Calculated properties

ordered Hf0.25Ti0.75N (space group I4/mmm); r2SCAN; computed band gap 0.0 eV
In2Na2GeS6 (space group Cc); r²SCAN+rVV10; computed band gap 2.7 eV [experiment: band gap 3.17 eV (powder, 298 K, UV-vis diffuse reflectance)]
BaTeS3 (space group Pnma); HSE06; computed band gap 2.7 eV
MgAg6S4 (space group P42/nmc); r2SCAN; computed band gap 1.0 eV
silver aluminum telluride (AgAlTe2) (space group R-3m); TASK; computed band gap 0.0 eV [experiment: AgAlTe2 (chalcopyrite, I-42d): band gap 2.35 eV]
In4AgNi (space group P4/mbm), 2/2 superlattice; WC; computed band gap 0.0 eV
La3As2S (space group Immm); r2SCAN; computed band gap 0.0 eV
W3CsBr3Cl4 (space group R3); HSE06; computed band gap 4.2 eV
Sn3AgSr4 (space group Pmm2); r2SCAN; computed band gap 0.0 eV
SrTi2C2 (space group I4/mmm), on the lattice of SrMn2C2; HISS; computed band gap 0.0 eV
Al2ZnGeN4 (space group I-4); HSE06; computed band gap 4.1 eV
AuPtBa2N (space group P4/mmm); HSE06; computed band gap 0.0 eV
In5B2AsSb6 (space group R3m); HSE03; computed band gap 0.0 eV
Sr2Mg3S5 (space group C2/m); r2SCAN; computed band gap 2.8 eV
AsTe2 (space group C2/m); HSE06+D3(BJ) (remark: doubtful: the k-points may have missed a band edge, or a crossing of bands); computed band gap 0.5 eV
CuIr2Mg6 (space group P-3m1); SCAN; computed band gap 0.0 eV
NiRb3O3 (space group C2/m); HSE06; computed band gap 2.8 eV
PtPd3Ni4 (space group I4/mmm); HSE06; computed band gap 0.0 eV
Ca5SrSe6 (space group C2/m); HSE06; computed band gap 3.0 eV
GaMg2SbN4 (space group Pc); r2SCAN; computed band gap 2.1 eV
Ti2ZrPb3O9 (space group Cmmm), at a pressure of 6 GPa; evGW@r²SCAN; computed band gap 3.0 eV
γ-cesium lead iodide, at the r2SCAN+rVV10 geometry; r²SCAN0; computed band gap 3.1 eV
VHfSi (space group P-62m); PBEsol+DMFT; computed band gap 0.0 eV
CaB2Se6 (space group Cmce); HSE06; computed band gap 2.2 eV
V3PdCu (space group I4mm), -3% biaxial strain in the (001) plane; vdW-DF2; computed band gap 0.0 eV
sodium tetratungstate (Na2W4O13) (space group P-1); HSE06; computed band gap 3.3 eV [experiment: band gap 3.1 eV]
CdLi4N2 (space group C2/m), (0001) in-plane biaxial strain of +1.2%; PBE0-1/3; computed band gap 2.8 eV
ordered Zr0.5Ti1.5B (space group P1), ordered, space group P1, 41% unlike pairs; HISS; computed band gap 0.0 eV